{"formula": "Ti₂CuAl", "sg": "P4/mmm, tetragonal", "xc": "EAM (force field)", "volume [Å³ per atom]": 16}
{"formula": "K₂TeSe₂", "sg": "Imm2, orthorhombic", "xc": "DFT-r2SCAN", "volume [Å³ per atom]": 32}
{"formula": "Nb₂O₄(TeO₃)", "sg": "P2₁2₁2₁, orthorhombic", "xc": "DFT-r2SCAN", "electronic permittivity": 5.19}
{"formula": "MnNiRuSn", "sg": "F4̄3m, cubic", "lab value": "MnNiRuSn (alloy, L2_1-type with Ni/Ru disorder on 4c/4d, Fm-3m): saturation moment per atom 0.4425 μB (3 K, SQUID magnetisation)", "xc": "DFT-r2SCAN", "largest atomic moment [μB]": 3.81, "magnetisation [T]": 1.01, "size of the spin polarisation at Fermi level [%]": 88, "lead of parallel spins over the best other order [meV per magnetic atom]": 64}
{"formula": "MgZnO2", "sg": "P3m1", "case": "+1.6% biaxial strain in the (0001) plane", "xc": "DFT-PBE", "volume [Å³ per atom]": 12}
{"formula": "HgSiO₃", "sg": "R3̄, rhombohedral", "xc": "DD-r2SCANH with spin-orbit coupling", "calculated band gap [eV]": 2.2}
{"formula": "Cs₂LiLuI₆", "sg": "Fm3̄m, cubic", "xc": "DFT-r2SCAN", "density [g/cm³]": 4.73, "energy above competing phases [meV/atom]": 10, "cohesive energy [eV/atom]": 3.12}
{"formula": "LiLaReO₅", "sg": "C2/c, monoclinic", "xc": "DFT-r2SCAN", "spin polarisation of a current along its best direction [%]": 0.0, "largest altermagnetic splitting [eV]": 0.00, "mean altermagnetic splitting [eV]": 0.000, "lead of the best altermagnetic order over the best other [meV per magnetic atom]": -5.6}
{"formula": "PuB4", "sg": "P4/mbm", "lab value": "density 9.36 g/cm³ (tetragonal)", "xc": "DFT-PBE", "density [g/cm³]": 9.45, "energy above competing phases [meV/atom]": -111, "cohesive energy [eV/atom]": 6.19, "states at Fermi level [per eV per atom]": 1.25}
{"formula": "CaAg₂Si₂", "sg": "I4/mmm, tetragonal", "xc": "DFT-r2SCAN", "phonon-limited resistivity at 300 K along the best direction [μΩ cm]": 6.75, "ratio of the highest to the lowest resistivity by direction": 1.59, "phonon-limited resistivity at 77 K by Ziman's formula in r2SCAN [μΩ cm]": 1.18, "rise of the phonon-limited resistivity with temperature at 300 K in r2SCAN [% per K]": 0.38, "Drude lifetime of the electrons at 300 K in r2SCAN [fs]": 17.9, "plasma energy in r2SCAN [eV]": 5.53}
{"formula": "β-Ni₂P₂O₇", "xc": "DFT-r2SCAN", "largest atomic moment [μB]": 1.69, "magnetisation [T]": 0.00, "lead of parallel spins over the best other order [meV per magnetic atom]": -7}
{"formula": "GaB₂N₂P", "sg": "P3m1, trigonal", "xc": "DFT-PBE", "energy of formation [eV per atom]": -0.3}